Simulation summary

Formula	Symmetry	Method	Average volume per atom [Å³/atom]	experimental value
CaPbTi2O6	No. 38	MACE-MPA-0 (machine-learned potential)	12	-
SrCo2Sn2	I4/mmm	SevenNet-l3i5 (machine-learned potential)	22	-
C9H9Cl3	No. 2	r2SCAN+rVV10	10	volume = 11.11 Å³/atom (154 K, diffraction)
Ca4ZrTa3N8	No. 166	r2SCAN	12	-